DFT results

[r2SCAN with HSE06 band edges] delafossite CuInO2 (R-3m), interstitial In (remark: further charges may be stable): zero phonon line (electron capture at charge +2) = 1.22 eV, relaxation energy (electron capture at charge +2) = 0.25 eV, mean phonon energy (electron capture at charge +2) = 35 meV, lower bound on the Huang Rhys factor (electron capture at charge +2) = 7.2, classical barrier to nonradiative capture (electron capture at charge +2) = 0.92 eV, emission peak if radiative (electron capture at charge +2) = 0.97 eV
[r2SCAN] orthorhombic gadolinium plutonium oxide Gd2PuO6 (Immm, #71): electron mass (along b) = 2.1 m_e, electron mass (along a) = 2.3 m_e, electron mass (along c) = 2.5 m_e
[r2SCAN] BaCa2Bi2O7 (I4/mmm): states at Fermi level with spin-orbit coupling = 0.15 per eV per atom
[r2SCAN] hexagonal intermetallic Zr3PdPt2Al3 (P-62m, #189): reflectance (450 nm) = 52 %, reflectance (550 nm) = 57 %, reflectance (633 nm) = 59 %, reflectance (650 nm) = 58 %
[r2SCAN] Nb5VSn2 (P-4m2): sizes of spin moments (with spin-orbit coupling, V) = 1.58 μB
[r2SCAN] cubic lithium barium platinum oxide LiBa2PtO6 (Fm-3m, #225): electron density of states mass = 0.87 m_e, effective density of conduction states at 300 K = 2e+19 per cm³, distance to the next conduction band of its spin = 0.45 eV, hole mass = 2.7 m_e, hole density of states mass = 4.5 m_e, effective density of valence states at 300 K = 2.4e+20 per cm³
[HSE06] cubic intermetallic CaMgScIn (F-43m, #216), Hf_Sc defect, 1 of 8 replaced: density of states within about 0.4 eV of the Fermi level = 0.511 states/eV per atom
[r2SCAN+rVV10] AcCuSb2 (P4/nmm), 121Sb Mössbauer spectrum: mean isomer shift against InSb = 0.22 mm/s
[r2SCAN] hexagonal AuCr2HS4 (P-6m2, #187): electrons per atom (filled shells, S 3p) = 4.7, band centre from the valence band top (filled shells, S 3p) = -3.22 eV
[HSE06+D3] α-nitrogen (Pa-3, #205) (remark: doubtful: the pseudopotential, basis or grid may have caused an error): calculated band gap = 9.58 eV; vs observed: N2 (Pa-3): optical gap 8.5 eV (film, 6 K, VUV absorption)
[PBEsol] Ba2CuO3 (Immm): volume = 16.5 Å³ per atom
[PBEsol] tetragonal Ga2AlBAs4 (I-42m, #121): lowest optical phonon at the zone centre (negative if imaginary) = 92.99 cm⁻¹
[r2SCAN+U+rVV10] Cs2CrCl4F2 (C2/m): hole mass (along b) = 2.1 m_e, hole mass (at 28° from the normal to the ab plane) = 4.6 m_e, hole mass (at 4° from [10−1]) = 6.8 m_e
[r2SCAN] rhombohedral CsMgAsO4 (R-3, #148): mean Bader charge (Cs) = 0.87 e, mean Bader charge (Mg) = 1.77 e, mean Bader charge (As) = 2.80 e, mean Bader charge (O) = -1.36 e
[r2SCAN] hexagonal intermetallic WReBe4 (P63mc, #186): formation energy = -0.40 eV per atom
[r2SCAN] orthorhombic lanthanum rhodium germanide LaRhGe2 (Cmcm, #63): plasma frequency = 4.59 eV, rms Fermi velocity = 6.21 ×10⁵ m/s, resistivity times mean free path = 15.1 ×10⁻¹⁶ Ω m², lowest plasma frequency = 2.52 eV, highest plasma frequency = 5.63 eV, resistivity times mean free path along best axis = 10.1 ×10⁻¹⁶ Ω m²